DFT results

BePo2Zn(110) surface (space group #122) / r²SCAN+rVV10 / surface ionization potential 4.92 eV
kesterite-type Cu2GeTe4Zn, +2% uniaxial strain along [100] / HSE06 / calculated Eg (direct) 0.694 eV
calcium rhodium oxide CaRhO3 (space group #11) / r²SCAN / bulk resistivity times mean free path along the axis where the product is largest 300 ×10⁻¹⁶ Ω m² / degree of transport spin polarisation -100 %
GeO3Ti (space group #148) / phonons at Γ and the response to a field (r²SCAN+U+rVV10) / AMSET input static dielectric constant ε0 25.2 / polar phonon effective energy ħω_eff 78 meV
Cl2O11Te4Zr2 (space group #2) / r²SCAN+rVV10 shifted to the HSE06 gap / n(589 nm) at 27° from the b axis 2.02 / n(589 nm) at 41° from the a axis 2.15 / n(589 nm) at 53° from the a axis 2.23
yttrium indium sulfide YInS3 (space group #11), n-type carriers / HSE06 with spin–orbit coupling / 600 K Seebeck coefficient when doped to 1e+18 carriers per cubic centimeter -567 uV/K / 600 K Seebeck coefficient when doped to 1e+19 carriers per cubic centimeter -370 uV/K / 600 K Seebeck coefficient when doped to 1e+20 carriers per cubic centimeter -184 uV/K / 600 K Seebeck coefficient when doped to 1e+21 carriers per cubic centimeter -61 uV/K
lithium sodalite (Al3ClLi4O12Si3) / r²SCAN / Cl 3p orbital occupancy per atom 5.7 / occupied Cl 3p band centre relative to the VBM -0.07 eV
sodium copper antimonide NaCu4Sb2 (space group #166) / r²SCAN / colour parameter L* 72 / CIELAB a* -1 / colour coordinate b* 0.00 / CIE 1976 a,b chroma 1
Cs2NaAlBi2 (space group Ibam) / r²SCAN+rVV10 / cell volume per atom 38.5 Å³ per atom
Au7Ga3 (space group P63mc) / r²SCAN / DOS at the Fermi level 0.29 per eV per atom
amorphous Ta52Lu29Al19 oxide / r²SCAN with HSE06's shift (remark: a learned potential made the glass) / calculated optical gap E_opt from Tauc extrapolation 4.815 eV / refractive index n at λ = 633 nm 2.009
intermetallic PdPt2Be3 (space group #164) / r²SCAN / E_form -0.71 eV/atom
C15 Fe2Gd (space group #227) / revPBE / a-axis lattice constant 7.395 angstrom; vs measured: a = 7.4 Å (C15 Laves (MgCu2 type))
CoPt(100) [P4/mmm]/ThTe(110) [Pm-3m] interface / r²SCAN+rVV10 / work per unit area to separate the interface into two free surfaces 4.10 J/m2 / minimum interfacial distance 2.70 angstrom / Φ(CoPt) − Φ(ThTe) 2.10 eV
As2Cd2PSbSi2 (space group #5), +2% uniaxial strain along [010], other dimensions held / mBEEF / calculated Eg (direct) 0.998 eV
C3H10BF4N (space group #11) / r²SCAN+rVV10 / boron electric field gradient (Vzz) 0.164 ×10²¹ V/m² / B quadrupolar asymmetry parameter ηQ 0.01 / absolute value of the nuclear quadrupole coupling constant of boron 0.161 MHz / highest B NQR frequency 0.080 MHz / nitrogen electric field gradient (Vzz) -2.00 ×10²¹ V/m² / N quadrupolar asymmetry parameter ηQ 0.07
intermetallic VMo (space group #221) / LDA / longitudinal wave speed cL in a polycrystal 6.424 km/s / polycrystalline transverse sound velocity 3.043 km/s / Debye temperature from elastic wave velocities 426.4 K
Cu3NbTeSe3 (space group R3m) / r²SCAN shifted to the HSE06 gap / calculated offset of the absorption onset above the band gap 0.66 eV / direct absorption edge (α = 10 μm⁻¹) 2.74 eV / direct contribution to the absorption coefficient at 589 nm 0.00 per μm / ideal PCE at 0.5 μm absorber thickness (direct transitions only) 8.0 %
C20H18 (space group #5) / HSE06+D3 / cell volume per atom 9.0 Å³ per atom; vs measured: volume = 9.16 Å³/atom (130 K, diffraction)
SrRuO3 (space group Pnma), dilute Ga solute / r²SCAN (remark: it replaces Ru; with a chemical potential of -1.27 eV for the replaced atom) / solution energy relative to the elemental solute -3.73 eV
intermetallic W7Co6 (space group #166) / r²SCAN / DOS at the Fermi level 0.84 per eV per atom
Ca3Al2O6 (tricalcium aluminate) (space group #139), (001) surface / the study of adsorption in HSE06+D4 (starting from r²SCAN's structures) / F adsorption energy (HSE06+D4) 1.54 eV
Na2Cm(CO3)(PO4) (space group P21/m) / r²SCAN / hull distance 47 meV atom⁻¹ / cohesive energy 5.54 eV/atom / density ρ 4.41 g/cc / total magnetization 0.00 μB per formula unit / heat of formation with spin-orbit effects included -2.463 eV/atom
LiNbWO6 (space group P-421m), holes / HSE06 with spin–orbit coupling / 300 K Seebeck coefficient when doped to 1e+18 carriers per cubic centimeter 612 uV/K / 300 K Seebeck coefficient when doped to 1e+19 carriers per cubic centimeter 415 uV/K / 300 K Seebeck coefficient when doped to 1e+20 carriers per cubic centimeter 223 uV/K / 300 K Seebeck coefficient when doped to 1e+21 carriers per cubic centimeter 65 uV/K
RuSi (space group C2/m) / r²SCAN / bulk resistivity times mean free path along the axis where the product is largest 13.8 ×10⁻¹⁶ Ω m²
niobium ruthenium phosphide NbRuP (space group #216) / HSE06 / calculated band gap Eg 0.92 eV
La2Sn2O7 (lanthanum stannate) (space group #227), V_{O} (q = 0) / r²SCAN+rVV10 / vacancy-induced change in total magnetic moment 0.00 μB
chalcopyrite BCuSe2, -3% biaxial strain in the (001) plane / HSE06 / cell volume per atom 16.5 Å³ per atom
NH4BeF3 (ammonium trifluoroberyllate) (space group #14) / r²SCAN+rVV10 and r²SCAN / Froehlich coupling parameter of the electron polaron 4.76 / electron polaron stabilization energy 267 meV / electron effective mass including polaronic renormalisation 2.1 m0 / average LO phonon energy 52 meV
rubidium potassium bromide RbK4Br5 (space group #71) / r²SCAN+rVV10 shifted to the HSE06 gap / direct absorption edge (α = 1 μm⁻¹) 5.65 eV / calculated offset of the absorption onset above the band gap 0.01 eV / direct absorption edge (α = 10 μm⁻¹) 6.40 eV / direct contribution to the absorption coefficient at 589 nm 0.00 per μm / ideal PCE at 0.5 μm absorber thickness (direct transitions only) 0.0 %
zirconium titanium oxide Zr2TiO6 (space group #14) / r²SCAN / calculated band gap Eg 2.96 eV
Cl3GaH6N2 (space group #12) / r²SCAN+rVV10 / hull distance 19 meV atom⁻¹ / cohesive energy 3.38 eV/atom / density ρ 2.37 g/cc